{"compound": "rock-salt TbN", "method": "vdW-DF-cx", "remark": "4f levels left out", "calculated bandgap [eV]": 0.00}
{"compound": "zinc-blende BeS", "space_group": "F-43m, No. 216", "system": "biaxially strained by -2% in the (001) plane", "method": "PBEsol+D3(BJ)", "calculated bandgap [eV]": 2.62, "expt.": "unstrained BeS (F-43m): band gap = 5.5 eV"}
{"compound": "calcium ruthenium germanide CaRu2Ge2", "space_group": "I4/mmm, No. 139", "method": "DFT (r2SCAN)", "calculated bandgap [eV]": 0.00}
{"compound": "Al11O15N", "space_group": "P1, No. 1", "method": "hybrid DFT (HSE06)", "calculated bandgap [eV]": 5.96}
{"compound": "barium lead tin oxide Ba2PbSnO6", "space_group": "C2/m, No. 12", "method": "DD-PBE0", "calculated bandgap [eV]": 1.47}
{"compound": "strontium bismuth niobium oxide SrBiNbO5", "space_group": "P2_1/c, No. 14", "method": "DFT (r2SCAN)", "calculated bandgap [eV]": 3.25}
{"compound": "intermetallic Pd2Co8Ni", "space_group": "C2/m, No. 12", "method": "hybrid DFT (HSE06)", "calculated bandgap [eV]": 0.00}
{"compound": "LaSnOSe2", "space_group": "P4/nmm, No. 129", "method": "hybrid DFT (HSE06)", "calculated bandgap [eV]": 0.00}
{"compound": "Mg6SSe2Te3", "space_group": "Pm, No. 6", "method": "HSE06@PBE", "calculated bandgap [eV]": 2.72}
{"compound": "lead cadmium selenide Pb6CdSe7", "space_group": "I4/mmm, No. 139", "system": "biaxially strained by -1% in the (110) plane", "method": "GW (G0W0 from r²SCAN)", "remark": "doubtful: the step to a band edge, which was taken from another method's bands, may not hold here", "calculated bandgap [eV]": 0.86}
{"compound": "ordered InAs0.4Sb0.6", "space_group": "R3m, No. 160", "method": "HSE12s", "calculated bandgap [eV]": 0.00, "expt.": "InAs0.4Sb0.6 (alloy, F-43m): optical gap = 0.1 eV (298 K, approximate composition of gap minimum; may be raised by Moss-Burstein shift, optical absorption)"}
{"compound": "ZrSn2S3Se3", "space_group": "P3m1", "method": "HSE06+D3(BJ)", "calculated bandgap [eV]": 1.24}
{"compound": "HgIn4P4S", "space_group": "R3m, No. 160", "method": "hybrid DFT (HSE06)", "calculated bandgap [eV]": 1.17}
{"compound": "Ga3B2P3Sb2", "space_group": "R3m", "system": "+0.5% biaxial strain in the (0001) plane", "method": "optB86b-vdW", "calculated bandgap [eV]": 0.00}
{"compound": "Tl2SeI4(101) slab", "space_group": "I4/mmm, No. 139", "system": "5.9 Å thick", "method": "DFT (LDA)", "calculated bandgap [eV]": 1.37}
{"compound": "intermetallic YAg2Ga2", "space_group": "I4/mmm, No. 139", "method": "vdW-DF", "calculated bandgap [eV]": 0.00}
{"compound": "intermetallic Co2Cu3Fe3", "space_group": "Pm, No. 6", "method": "DFT-PBEsol", "calculated bandgap [eV]": 0.00}
{"compound": "Cs2ThBr6", "space_group": "P-3m1", "method": "hybrid DFT (HSE06)", "calculated bandgap [eV]": 5.25}
{"compound": "Cu4In3AlSe8", "space_group": "P1", "method": "hybrid DFT (HSE06)", "calculated bandgap [eV]": 1.08, "expt.": "CuIn0.75Al0.25Se2 (alloy, I-42d): band gap = 1.2 eV (film, optical transmission)"}
{"compound": "PbCd2SeTe2", "space_group": "Cm, No. 8", "system": "+1.5% [010] uniaxial strain", "method": "hybrid DFT (HSE06)", "calculated bandgap [eV]": 1.76}
{"compound": "calcium aluminum oxide Ca12Al14O33", "space_group": "I-4, No. 82", "method": "DFT (r2SCAN)", "calculated bandgap [eV]": 2.26, "expt.": "Ca12Al14O33 (C12A7, I-43d): band gap = 7.0 eV"}
{"compound": "intermetallic Cu3Ga", "space_group": "I4/mmm, No. 139", "method": "DFT (r2SCAN)", "calculated bandgap [eV]": 0.00}
{"compound": "C11H12N4O", "space_group": "P-1, No. 2", "method": "r²SCAN+rVV10", "calculated bandgap [eV]": 3.35}
{"compound": "Cs3GeTe3", "space_group": "C2/c, No. 15", "method": "hybrid DFT (HSE06)", "calculated bandgap [eV]": 1.92}
{"compound": "C12As4N12BrF31", "space_group": "P1", "method": "HSE06+D3", "calculated bandgap [eV]": 4.84}
{"compound": "strontium calcium indium germanide SrCa2In2Ge", "space_group": "Cmcm, No. 63", "method": "DFT (r2SCAN)", "calculated bandgap [eV]": 0.00}
{"compound": "ordered BaSn0.5Ge0.5", "space_group": "Amm2, No. 38", "method": "v2-sregTM", "calculated bandgap [eV]": 0.00}
{"compound": "intermetallic TiCr5", "space_group": "Cmmm, No. 65", "method": "DFT (r2SCAN)", "calculated bandgap [eV]": 0.00}
{"compound": "As2Te3", "space_group": "P2_1/c, No. 14", "method": "G0W0 with spin-orbit coupling", "calculated bandgap [eV]": 1.24, "expt.": "band gap = 1.0 eV"}
{"compound": "TlAsF6", "space_group": "R-3, No. 148", "system": "biaxially strained by -3% in the (11-20) plane", "method": "DFT (LDA)", "calculated bandgap [eV]": 4.55}
{"compound": "SnSi6C2Ge5", "space_group": "R3m, No. 160", "system": "under 1.5 GPa pressure", "method": "GFN1-xTB (tight binding)", "calculated bandgap [eV]": 0.00}
{"compound": "CaTiO3", "space_group": "R3c", "method": "GW (G0W0 from HSE06)", "calculated bandgap [eV]": 4.81, "expt.": "CaTiO3 (Pnma): band gap = 3.6 eV (approximate)"}